DFT results

When CaS (Fm-3m) is measured, the volume is 23.03 Å³/atom (diffraction). rock-salt CaS (Fm-3m) was studied in MACE-MPA-0 (a learned potential that was trained on PBE), at its own relaxed structure and not DFT's, where its volume equals 23.4 Å³ per atom. NaNdFeWO6 (P2_1, no. 4) was studied in r²SCAN+U, where its volume equals 12.1 Å³ per atom. IrI2F2 (Cmmm, no. 65) was studied in r²SCAN+rVV10, where its volume equals 20.0 Å³ per atom. Within MACE-MPA-0 (machine-learned potential), HfRuIrAl (F-43m, no. 216) (+2% uniaxial strain along [111]) is found to have a volume of 15.6 Å³ per atom. Y4PdSn3 (Pmm2, no. 25) was studied in r²SCAN, where its volume equals 26.5 Å³ per atom. Fr4PuO5 (I4, no. 79) was studied in r²SCAN+U, where its volume equals 25.9 Å³ per atom. Within r²SCAN+rVV10, ordered Ba0.25Ca0.75S (P4/mmm, no. 123) is found to have a volume of 25.7 Å³ per atom. CdSn2Se2Te (P3m1, no. 156) was studied in r²SCAN, where its volume equals 27.6 Å³ per atom. A random mixed crystal of Sc0.5Np0.5N (Fm-3m, no. 225) was studied in r²SCAN, where its volume equals 13.3 Å³ per atom. In the lab, Ti2P2O9 (P-1) shows a volume of 14.88 Å³/atom (diffraction). Ti2P2O9 (P2_1/c, no. 14) was studied in GGA-PBEsol, where its volume equals 15.4 Å³ per atom. Within r²SCAN, NiCo3Sn6Te6 (R-3, no. 148) is found to have a volume of 24.3 Å³ per atom. Within r²SCAN, RbAgRu2O8 (C2/m, no. 12) is found to have a volume of 17.3 Å³ per atom. C16H12N2O5 (P-1, no. 2) was studied in r²SCAN+rVV10, where its volume equals 9.4 Å³ per atom. Within r²SCAN+D3(BJ)-ATM, BaPdS2O (Cmcm) is found to have a volume of 20.0 Å³ per atom. Within r²SCAN+rVV10, Na3IrCl7 (Cm, no. 8) is found to have a volume of 27.0 Å³ per atom. Within r²SCAN+rVV10, ordered Rb0.5Li0.5TlCl4 (R32, no. 155) is found to have a volume of 28.0 Å³ per atom.